First-principles data

- Cu2ZnGeS3Te in Cm: PBEsol volume per atom 20 Å^3/atom
- LiIBr2 in P63/mmc: PBEsol volume per atom 30 Å^3/atom
- Cs2PuI5Cl in I4mm: r²SCAN+rVV10 volume per atom 44 Å^3/atom
- CaMgSn in P4/nmm: r2SCAN volume per atom 27 Å^3/atom [measured: CaMgSn (Pnma): volume 26.68 Å³/atom (diffraction)]
- CaMgPt2Ga4 in Amm2: r2SCAN volume per atom 18 Å^3/atom
- Pd2MgCu3 in P4/mmm: PET-OMAD-S (machine-learned potential) volume per atom 13 Å^3/atom
- Sc6ZrSe8 in Fm-3m: r2SCAN volume per atom 21 Å^3/atom
- L12 Pt3Ag in Pm-3m, +1.6% uniaxial strain along [001]: rVV10 volume per atom 17 Å^3/atom [measured: unstrained Pt3Ag (Pm-3m): volume 14.83 Å³/atom (diffraction)]